crystal & symmetry & functional & result & experiment \\
\hline
KMg$_4$(PO$_4$)$_3$ & Pnnm, no. 58 & HSE & calculated minimum direct energy gap 7.00 eV & - \\
SrGe(AsO$_4$)$_2$ & C2/m, no. 12 & HSE & calculated minimum direct energy gap 5.10 eV; calculated band gap with SOC 4.96 eV & - \\
Eu$_2$YbSbO$_6$ & P2$_1$/c, no. 14 & r²SCAN & calculated minimum direct energy gap 0.05 eV; calculated band gap with SOC 0.00 eV & - \\
Ag$_5$CuF$_8$ & I$\bar{4}$, no. 82 & HSE & calculated minimum direct energy gap 1.85 eV & - \\
C12H14AgN7O3 & C2/c & HSE & calculated minimum direct energy gap 3.24 eV; calculated band gap with SOC 3.17 eV & - \\
Li2TeS3 & P21/c & HSE & calculated minimum direct energy gap 1.84 eV; calculated band gap with SOC 1.78 eV & optical gap 1.95 eV (at an unstated temperature, from the optical absorption spectrum), band gap 1.95 eV (powder, diffuse reflectance) \\
Cs2SrThO4 & P2/m & HSE & calculated minimum direct energy gap 3.70 eV; calculated band gap with SOC 3.56 eV; calculated lowest direct energy gap with spin–orbit effects 3.58 eV & - \\
C$_{10}$H$_{24}$Ga$_2$I$_6$P$_2$ & P$\bar{1}$, no. 2 & HSE & calculated minimum direct energy gap 4.34 eV; calculated band gap with SOC 4.06 eV; calculated lowest direct energy gap with spin–orbit effects 4.06 eV & - \\